baryte-type MnCsO4 | HSE06 | V/N 20 Å3/atom; vs experiment: volume 19.32 Å³/atom (diffraction)
CuAu I, +2% uniaxial strain along [100] | PET-OMAD-S (machine-learned potential) | V/N 14 Å3/atom; vs experiment: unstrained CuAu (P4/mmm): volume 14.39 Å³/atom (diffraction)
spinel Sc2CdS4 | r2SCAN+D4 | V/N 22 Å3/atom
PtCoFe6 [R-3m] | r2SCAN | V/N 12 Å3/atom
pyrochlore V2Lu2O7 [Fd-3m], +2.4% uniaxial strain along [110] | PBEsol | V/N 11 Å3/atom
Al9Ir2La [I41/amd] | r2SCAN | V/N 17 Å3/atom
PdBaO2 [P4/mmm] | r2SCAN | V/N 16 Å3/atom
Pt3Pd4Mg [C2/m] | r2SCAN | V/N 15 Å3/atom